Values from experiment

As measured, YOF (γ, PbFCl type, P4/nmm, 6 atoms per cell) is found to have a unit-cell volume of 84.83 Å³.

As measured, Nb2O5 (C2/m, 14 atoms per cell, diffraction) is found to have a unit-cell volume of 204.9 Å³.

K4Br2O (I4/mmm, 14 atoms per cell, diffraction) was studied experimentally, and its unit-cell volume equals 437.5 Å³.

MgNi2 (MgNi2 type, P63/mmc, 24 atoms per cell, 298 K, secondary phase, in situ under 25 bar D2, neutron powder diffraction) was studied experimentally, and its unit-cell volume equals 321 Å³.

As measured, SnSe (orthorhombic GeS-type layered (gamma phase), Pnma, Z = 4, ceramic, 300 K, Pnma setting, powder XRD) is found to have a unit-cell volume of 211.9 Å³.

GdCo2B2 (body-centred tetragonal, I4/mmm, 10 atoms per cell) was studied experimentally, and its unit-cell volume equals 122.1 Å³.

As measured, K7TaAs4 (Pmn21, Z = 2, diffraction) is found to have a unit-cell volume of 773.5 Å³.

RhSi (P213, Z = 4, four-circle X-ray diffraction) was studied experimentally, and its unit-cell volume equals 102.9 Å³.

Co2HfSn (Fm-3m, 16 atoms per cell) was studied experimentally, and its unit-cell volume equals 241.5 Å³.

As measured, ZnC4N6 (Pnma, Z = 4, 123 K, diffraction) is found to have a unit-cell volume of 683.4 Å³.

NaU2B10O24 (P32, 111 atoms per cell, 293 K, diffraction) was studied experimentally, and its unit-cell volume equals 1276 Å³.

LuNi2 (Fd-3m, Z = 8, diffraction) was studied experimentally, and its unit-cell volume equals 355.3 Å³.

K2SiF6 (Fm-3m, Z = 4, 299 K, powder X-ray diffractometer) was studied experimentally, and its unit-cell volume equals 538 Å³.

LaCo2B2 (I4/mmm, 10 atoms per cell, polycrystal, powder X-ray diffraction) was studied experimentally, and its unit-cell volume equals 132.9 Å³.

SrTe (rock-salt (B1), Fm-3m, 8 atoms per cell) was studied experimentally, and its unit-cell volume equals 295.3 Å³.

Sr2Mn3As2O2 (I4/mmm, 18 atoms per cell, powder X-ray diffraction) was studied experimentally, and its unit-cell volume equals 322.8 Å³.

As measured, TaMn2 (C14, P63/mmc, 12 atoms per cell) is found to have a unit-cell volume of 163.5 Å³.

As measured, GdN (Fm-3m, 8 atoms per cell) is found to have a unit-cell volume of 123.5 Å³.

Mg24Y5 (β bcc, I-43m, 58 atoms per cell, precipitate in Mg alloy) was studied experimentally, and its unit-cell volume equals 1443 Å³.

As measured, (NH4)2PdCl6 (I1_1 cubic, Fm-3m, Z = 4) is found to have a unit-cell volume of 970.3 Å³.

TaP (NbAs type, I41md, Z = 4) was studied experimentally, and its unit-cell volume equals 124.9 Å³.

Si (Fd-3m, 8 atoms per cell, 300 K, bulk) was studied experimentally, and its unit-cell volume equals 160.2 Å³.

As measured, Nd6S4BrN3 (Pnma, Z = 4, diffraction) is found to have a unit-cell volume of 1238 Å³.

ZnS (6H, P63mc, Z = 6) was studied experimentally, and its unit-cell volume equals 236.4 Å³.